Calculated properties

ReGaSi (space group P4/nmm) was studied in DFT (r2SCAN), where its constant-volume heat capacity at 50 K equals 11.1 J/(mol K), its constant-volume heat capacity at 100 K equals 35.1 J/(mol K), its constant-volume heat capacity at 200 K equals 58.5 J/(mol K), its constant-volume heat capacity at 298 K equals 66.3 J/(mol K), its constant-volume heat capacity at 600 K equals 72.6 J/(mol K) and its constant-volume heat capacity at 1000 K equals 74.1 J/(mol K). trigonal SrAlIO6 (space group P-31c, no. 163) was studied in DFT (r2SCAN), where its constant-volume heat capacity at 50 K equals 22.5 J/(mol K), its constant-volume heat capacity at 100 K equals 58.5 J/(mol K), its constant-volume heat capacity at 200 K equals 118.8 J/(mol K), its constant-volume heat capacity at 298 K equals 158.4 J/(mol K), its constant-volume heat capacity at 600 K equals 203.4 J/(mol K) and its constant-volume heat capacity at 1000 K equals 216.0 J/(mol K). ordered Hf0.5Zr0.5O2 (space group P-1, no. 2) was studied in DFT (r2SCAN), where its constant-volume heat capacity at 50 K equals 6.6 J/(mol K), its constant-volume heat capacity at 100 K equals 20.7 J/(mol K), its constant-volume heat capacity at 200 K equals 43.8 J/(mol K), its constant-volume heat capacity at 298 K equals 56.4 J/(mol K), its constant-volume heat capacity at 600 K equals 69.0 J/(mol K) and its constant-volume heat capacity at 1000 K equals 72.6 J/(mol K). tetragonal MgInVO4 (space group P4_122, no. 91) was studied in r²SCAN+U, where its constant-volume heat capacity at 50 K equals 13.3 J/(mol K), its constant-volume heat capacity at 100 K equals 44.1 J/(mol K), its constant-volume heat capacity at 200 K equals 100.8 J/(mol K), its constant-volume heat capacity at 298 K equals 131.6 J/(mol K), its constant-volume heat capacity at 600 K equals 161.7 J/(mol K) and its constant-volume heat capacity at 1000 K equals 169.4 J/(mol K). Within DFT (r2SCAN), cubic thallium(I) hexafluorosilicate (Tl2SiF6) (space group Fm-3m, no. 225) is found to have a constant-volume heat capacity at 50 K of 78.3 J/(mol K), a constant-volume heat capacity at 100 K of 107.1 J/(mol K), a constant-volume heat capacity at 200 K of 153.9 J/(mol K), a constant-volume heat capacity at 298 K of 180.9 J/(mol K), a constant-volume heat capacity at 600 K of 210.6 J/(mol K) and a constant-volume heat capacity at 1000 K of 219.6 J/(mol K). Within r²SCAN+U, Li3MnO4 (space group Pmn21) is found to have a constant-volume heat capacity at 50 K of 12.8 J/(mol K), a constant-volume heat capacity at 100 K of 44.8 J/(mol K), a constant-volume heat capacity at 200 K of 106.4 J/(mol K), a constant-volume heat capacity at 298 K of 141.6 J/(mol K), a constant-volume heat capacity at 600 K of 180.8 J/(mol K) and a constant-volume heat capacity at 1000 K of 192.0 J/(mol K). Within DFT (r2SCAN), monoclinic silicon dioxide (SiO2) (space group Cc, no. 9) is found to have a constant-volume heat capacity at 50 K of 6.6 J/(mol K), a constant-volume heat capacity at 100 K of 16.2 J/(mol K), a constant-volume heat capacity at 200 K of 33.0 J/(mol K), a constant-volume heat capacity at 298 K of 44.1 J/(mol K), a constant-volume heat capacity at 600 K of 62.1 J/(mol K) and a constant-volume heat capacity at 1000 K of 69.6 J/(mol K). In the lab, it shows a heat capacity of 44.43 J/(mol K) (powder, 294.9 K, low-temperature calorimetry). Within r²SCAN+rVV10, trigonal ordered Cd0.2Zn0.8Te (space group P3m1, no. 156) is found to have a constant-volume heat capacity at 50 K of 22.0 J/(mol K), a constant-volume heat capacity at 100 K of 37.8 J/(mol K), a constant-volume heat capacity at 200 K of 46.2 J/(mol K), a constant-volume heat capacity at 298 K of 48.2 J/(mol K), a constant-volume heat capacity at 600 K of 49.4 J/(mol K) and a constant-volume heat capacity at 1000 K of 49.8 J/(mol K). Within DFT (r2SCAN), rhombohedral Ti4C3N (space group R-3m, no. 166) is found to have a constant-volume heat capacity at 50 K of 4.8 J/(mol K), a constant-volume heat capacity at 100 K of 33.6 J/(mol K), a constant-volume heat capacity at 200 K of 97.6 J/(mol K), a constant-volume heat capacity at 298 K of 137.6 J/(mol K), a constant-volume heat capacity at 600 K of 180.0 J/(mol K) and a constant-volume heat capacity at 1000 K of 192.0 J/(mol K). Within DFT (r2SCAN), orthorhombic Ti3B4 (space group Immm, no. 71) is found to have a constant-volume heat capacity at 50 K of 2.8 J/(mol K), a constant-volume heat capacity at 100 K of 24.5 J/(mol K), a constant-volume heat capacity at 200 K of 77.7 J/(mol K), a constant-volume heat capacity at 298 K of 113.4 J/(mol K), a constant-volume heat capacity at 600 K of 154.7 J/(mol K) and a constant-volume heat capacity at 1000 K of 166.6 J/(mol K). Within DFT (r2SCAN), Ba2NH (space group R-3m) is found to have a constant-volume heat capacity at 50 K of 35.2 J/(mol K), a constant-volume heat capacity at 100 K of 56.0 J/(mol K), a constant-volume heat capacity at 200 K of 75.2 J/(mol K), a constant-volume heat capacity at 298 K of 85.2 J/(mol K), a constant-volume heat capacity at 600 K of 95.2 J/(mol K) and a constant-volume heat capacity at 1000 K of 98.0 J/(mol K). K5Te3 (space group I4/m) was studied in r²SCAN+rVV10, where its constant-volume heat capacity at 50 K equals 116.8 J/(mol K), its constant-volume heat capacity at 100 K equals 170.4 J/(mol K), its constant-volume heat capacity at 200 K equals 191.2 J/(mol K), its constant-volume heat capacity at 298 K equals 196.0 J/(mol K), its constant-volume heat capacity at 600 K equals 198.4 J/(mol K) and its constant-volume heat capacity at 1000 K equals 199.2 J/(mol K). Within r²SCAN+rVV10, orthorhombic magnesium telluromolybdate (MgMoTeO6) (space group P2_12_12, no. 18) is found to have a constant-volume heat capacity at 50 K of 28.8 J/(mol K), a constant-volume heat capacity at 100 K of 73.8 J/(mol K), a constant-volume heat capacity at 200 K of 135.0 J/(mol K), a constant-volume heat capacity at 298 K of 167.4 J/(mol K), a constant-volume heat capacity at 600 K of 205.2 J/(mol K) and a constant-volume heat capacity at 1000 K of 216.9 J/(mol K). BaBiBO4 (space group P21/m) was studied in DFT (r2SCAN), where its constant-volume heat capacity at 50 K equals 33.6 J/(mol K), its constant-volume heat capacity at 100 K equals 62.3 J/(mol K), its constant-volume heat capacity at 200 K equals 101.5 J/(mol K), its constant-volume heat capacity at 298 K equals 126.0 J/(mol K), its constant-volume heat capacity at 600 K equals 157.5 J/(mol K) and its constant-volume heat capacity at 1000 K equals 168.0 J/(mol K). CaCoP2O7 (space group P-1) was studied in r²SCAN+U, where its constant-volume heat capacity at 50 K equals 25 J/(mol K), its constant-volume heat capacity at 100 K equals 76 J/(mol K), its constant-volume heat capacity at 200 K equals 142 J/(mol K), its constant-volume heat capacity at 298 K equals 182 J/(mol K), its constant-volume heat capacity at 600 K equals 238 J/(mol K) and its constant-volume heat capacity at 1000 K equals 260 J/(mol K). TiNb3O6 (space group R-3) was studied in r²SCAN+U, where its constant-volume heat capacity at 50 K equals 15 J/(mol K), its constant-volume heat capacity at 100 K equals 63 J/(mol K), its constant-volume heat capacity at 200 K equals 147 J/(mol K), its constant-volume heat capacity at 298 K equals 190 J/(mol K), its constant-volume heat capacity at 600 K equals 231 J/(mol K) and its constant-volume heat capacity at 1000 K equals 243 J/(mol K). tetragonal Al2CS (space group P-4m2, no. 115) was studied in DFT (r2SCAN), where its constant-volume heat capacity at 50 K equals 4.8 J/(mol K), its constant-volume heat capacity at 100 K equals 23.2 J/(mol K), its constant-volume heat capacity at 200 K equals 55.2 J/(mol K), its constant-volume heat capacity at 298 K equals 72.8 J/(mol K), its constant-volume heat capacity at 600 K equals 91.2 J/(mol K) and its constant-volume heat capacity at 1000 K equals 96.4 J/(mol K). AgTi2(PO4)3 (space group R-3c) was studied in DFT (r2SCAN), where its constant-volume heat capacity at 50 K equals 58 J/(mol K), its constant-volume heat capacity at 100 K equals 126 J/(mol K), its constant-volume heat capacity at 200 K equals 232 J/(mol K), its constant-volume heat capacity at 298 K equals 297 J/(mol K), its constant-volume heat capacity at 600 K equals 389 J/(mol K) and its constant-volume heat capacity at 1000 K equals 425 J/(mol K). Within r²SCAN+U, tetragonal cerium oxychloride (CeOCl) (space group P4/nmm, no. 129) is found to have a constant-volume heat capacity at 50 K of 17.1 J/(mol K), a constant-volume heat capacity at 100 K of 39.3 J/(mol K), a constant-volume heat capacity at 200 K of 59.1 J/(mol K), a constant-volume heat capacity at 298 K of 66.6 J/(mol K), a constant-volume heat capacity at 600 K of 72.6 J/(mol K) and a constant-volume heat capacity at 1000 K of 74.1 J/(mol K). Within r²SCAN+rVV10, 3R-WSe2 (space group R3m) is found to have a constant-volume heat capacity at 50 K of 16.2 J/(mol K), a constant-volume heat capacity at 100 K of 41.7 J/(mol K), a constant-volume heat capacity at 200 K of 63.3 J/(mol K), a constant-volume heat capacity at 298 K of 69.3 J/(mol K), a constant-volume heat capacity at 600 K of 73.5 J/(mol K) and a constant-volume heat capacity at 1000 K of 74.4 J/(mol K). Experimentally, WSe2 (P63/mmc) has a heat capacity of 72.6 J/(mol K) (298.15 K). Within DFT (r2SCAN), olivine iron germanium sulfide (Fe2GeS4) is found to have a constant-volume heat capacity at 50 K of 37.8 J/(mol K), a constant-volume heat capacity at 100 K of 92.4 J/(mol K), a constant-volume heat capacity at 200 K of 142.1 J/(mol K), a constant-volume heat capacity at 298 K of 158.2 J/(mol K), a constant-volume heat capacity at 600 K of 170.1 J/(mol K) and a constant-volume heat capacity at 1000 K of 172.9 J/(mol K). Sr3MnN3 (space group P63/m) was studied in DFT (r2SCAN), where its constant-volume heat capacity at 50 K equals 38.5 J/(mol K), its constant-volume heat capacity at 100 K equals 86.1 J/(mol K), its constant-volume heat capacity at 200 K equals 131.6 J/(mol K), its constant-volume heat capacity at 298 K equals 150.5 J/(mol K), its constant-volume heat capacity at 600 K equals 167.3 J/(mol K) and its constant-volume heat capacity at 1000 K equals 172.2 J/(mol K). Tl2Hg2PdCl8 (space group C2/m) was studied in r²SCAN+rVV10, where its constant-volume heat capacity at 50 K equals 166 J/(mol K), its constant-volume heat capacity at 100 K equals 239 J/(mol K), its constant-volume heat capacity at 200 K equals 292 J/(mol K), its constant-volume heat capacity at 298 K equals 308 J/(mol K), its constant-volume heat capacity at 600 K equals 320 J/(mol K) and its constant-volume heat capacity at 1000 K equals 322 J/(mol K). Ag(O2)F (space group C2221) was studied in DFT (r2SCAN), where its constant-volume heat capacity at 50 K equals 32.0 J/(mol K), its constant-volume heat capacity at 100 K equals 58.4 J/(mol K), its constant-volume heat capacity at 200 K equals 79.6 J/(mol K), its constant-volume heat capacity at 298 K equals 86.0 J/(mol K), its constant-volume heat capacity at 600 K equals 93.6 J/(mol K) and its constant-volume heat capacity at 1000 K equals 97.2 J/(mol K). monoclinic Sr6Ga2RuO12 (space group C2/m, no. 12) was studied in DFT (r2SCAN), where its constant-volume heat capacity at 50 K equals 82 J/(mol K), its constant-volume heat capacity at 100 K equals 216 J/(mol K), its constant-volume heat capacity at 200 K equals 370 J/(mol K), its constant-volume heat capacity at 298 K equals 435 J/(mol K), its constant-volume heat capacity at 600 K equals 498 J/(mol K) and its constant-volume heat capacity at 1000 K equals 514 J/(mol K). rhombohedral cadmium(II) oxide (CdO) (space group R3m, no. 160) was studied in DFT (r2SCAN), where its constant-volume heat capacity at 50 K equals 14.0 J/(mol K), its constant-volume heat capacity at 100 K equals 23.2 J/(mol K), its constant-volume heat capacity at 200 K equals 36.4 J/(mol K), its constant-volume heat capacity at 298 K equals 42.6 J/(mol K), its constant-volume heat capacity at 600 K equals 47.8 J/(mol K) and its constant-volume heat capacity at 1000 K equals 49.2 J/(mol K). In experiments on CdO (Fm-3m), the heat capacity is 43.43 J/(mol K). trigonal CaBe2P2 (space group P-3m1, no. 164) was studied in DFT (r2SCAN), where its constant-volume heat capacity at 50 K equals 8.5 J/(mol K), its constant-volume heat capacity at 100 K equals 37.0 J/(mol K), its constant-volume heat capacity at 200 K equals 81.0 J/(mol K), its constant-volume heat capacity at 298 K equals 101.0 J/(mol K), its constant-volume heat capacity at 600 K equals 118.0 J/(mol K) and its constant-volume heat capacity at 1000 K equals 122.0 J/(mol K). NbNiP (space group Pnma) was studied in DFT (r2SCAN), where its constant-volume heat capacity at 50 K equals 9.9 J/(mol K), its constant-volume heat capacity at 100 K equals 33.6 J/(mol K), its constant-volume heat capacity at 200 K equals 57.9 J/(mol K), its constant-volume heat capacity at 298 K equals 66.3 J/(mol K), its constant-volume heat capacity at 600 K equals 72.6 J/(mol K) and its constant-volume heat capacity at 1000 K equals 74.1 J/(mol K). Within r²SCAN+rVV10, rhombohedral RbCeS2 (space group R-3m, no. 166) is found to have a constant-volume heat capacity at 50 K of 35.6 J/(mol K), a constant-volume heat capacity at 100 K of 68.4 J/(mol K), a constant-volume heat capacity at 200 K of 89.6 J/(mol K), a constant-volume heat capacity at 298 K of 94.8 J/(mol K), a constant-volume heat capacity at 600 K of 98.4 J/(mol K) and a constant-volume heat capacity at 1000 K of 99.2 J/(mol K). rhombohedral NH4MnAs3S6 (space group R3, no. 146) was studied in DFT (r2SCAN), where its constant-volume heat capacity at 50 K equals 86 J/(mol K), its constant-volume heat capacity at 100 K equals 171 J/(mol K), its constant-volume heat capacity at 200 K equals 248 J/(mol K), its constant-volume heat capacity at 298 K equals 274 J/(mol K), its constant-volume heat capacity at 600 K equals 308 J/(mol K) and its constant-volume heat capacity at 1000 K equals 332 J/(mol K). rhombohedral Sr3CdPtO6 (space group R-3c, no. 167) was studied in DFT (r2SCAN), where its constant-volume heat capacity at 50 K equals 47 J/(mol K), its constant-volume heat capacity at 100 K equals 116 J/(mol K), its constant-volume heat capacity at 200 K equals 194 J/(mol K), its constant-volume heat capacity at 298 K equals 229 J/(mol K), its constant-volume heat capacity at 600 K equals 261 J/(mol K) and its constant-volume heat capacity at 1000 K equals 270 J/(mol K). scheelite lutetium niobate (LuNbO4) (space group I4_1/a, no. 88) was studied in DFT (r2SCAN), where its constant-volume heat capacity at 50 K equals 20.4 J/(mol K), its constant-volume heat capacity at 100 K equals 51.0 J/(mol K), its constant-volume heat capacity at 200 K equals 91.2 J/(mol K), its constant-volume heat capacity at 298 K equals 113.4 J/(mol K), its constant-volume heat capacity at 600 K equals 138.0 J/(mol K) and its constant-volume heat capacity at 1000 K equals 145.2 J/(mol K).